Calculated properties

r2SCAN+rVV10 run on monolayer PtSe₂ on a Re(0001) electrode finished: ideal work of separation (unrelaxed) = 1.77 J/m2, equilibrium interlayer distance deq = 2.37 Å, work function Φ of the contact = 4.99 eV
r2SCAN meta-GGA run on yttrium copper aluminum germanide YCu₂AlGe in I4mm finished: plasma frequency = 5.85 eV, √⟨v_F²⟩ = 8.54 ×10⁵ m/s, ρ0 × λ = 12.7 ×10⁻¹⁶ Ω m², smallest principal plasma frequency = 5.33 eV, plasma frequency along the direction where it is highest = 6.77 eV, ρλ product along the best axis = 9.69 ×10⁻¹⁶ Ω m²
r2SCAN with HSE06 band edges run on Sr3CaHf4O12 in Pm, Hf vacancy, site 2c at 0.49 0.25 0.97 finished: ε(0/−4) − Ev = 1.77 eV, Ec − ε(0/−4) = 4.13 eV
r2SCAN meta-GGA run on LaHfNi₄Al₂ intermetallic in P-6m2 finished: DOS at EF with SOC = 0.70 per eV per atom, cohesive energy Ec including the spin-orbit interaction = 4.95 eV atom⁻¹
r2SCAN meta-GGA run on Mg₅Ag₄In intermetallic in P4/mmm (remark: metallic, and in good metals electrons carry most of the heat) finished: ratio of bulk to shear moduli (K/G) = 2.69, longitudinal wave speed cL = 4.02 km s⁻¹, S-wave velocity VS = 2.00 km s⁻¹, mean acoustic wave velocity = 2.25 km s⁻¹, T_Debye = 251 K, amorphous limit of the lattice thermal conductivity = 0.63 W m⁻¹ K⁻¹
r2SCAN meta-GGA run on HfCaSi₂O₇ in C2 finished: net magnetization = 0.00 μB per atom
DFT (PBEsol) run on YIG garnet finished: spin magnetic moment μS on the iron atom = 3.43 Bohr magnetons; vs measured: ordered moment 3.75 μB (garnet, for Fe, octahedral (a) site, polarized neutron diffraction)
HSEsol run on Ni3Sn-type InNi₃ finished: calculated band gap = 0.00 eV; vs measured: band gap 0 eV (a metal, no gap)
r2SCAN+rVV10 run on P4/mmm Sr2Nb5O9(001) on F-43m GaAs(100), fit 2 (remark: this method failed a lab check: work of separation) finished: separation work = 1.23 J/m2
DD-RSH-CAM run on thorium orthosilicate in P2₁/c finished: calculated DD-RSH-CAM band gap = 8.71 eV
r2SCAN+rVV10 run on tetragonal AlInAs₂(001) [zincblende (100)] on top of cubic ZnFe₂O₄(100) finished: separation work = 1.63 J/m2, shortest nearest-neighbor distance across the interface = 2.19 Å, interface dipole potential = -0.89 eV
r2SCAN+D3(BJ) run on indium monosulfide in P-6m2 finished: minimum optical phonon frequency ω_min at the Γ point (imaginary modes negative) = 21.16 cm^-1, average κL at 300 K = 10.99 W m⁻¹ K⁻¹, κph(300 K) perpendicular to the c axis = 15.66 W m⁻¹ K⁻¹, isotropic average of the lattice thermal conductivity tensor at 300 K in the absence of isotopic disorder = 11.08 W m⁻¹ K⁻¹
r2SCAN+rVV10 with HSE06 band edges run on tetragonal MoSi₂(001) contact to orthorhombic LaBO₃(101) (remark: this method failed a lab check: a barrier's change between two metals on one substrate) finished: n-type barrier height = 2.66 eV, p-type barrier height = 4.07 eV
r2SCAN+rVV10 run on strontium arsenide Sr₂As in Fm-3m finished: per-atom electron population of the occupied As(4s) states = 1.8, band center ε_4s − EF of occupied As states = -10.91 eV, per-atom electron population of the occupied As(4p) states = 4.9, band center ε_4p − EF of occupied As states = -2.90 eV
r2SCAN meta-GGA run on LaZnAlGaSn in P4mm finished: ΔEf = -0.43 eV atom⁻¹
r2SCAN meta-GGA run on yttrium tin silicide Y₅SnSi₂ in I4/mcm finished: DOS at EF with SOC = 0.67 per eV per atom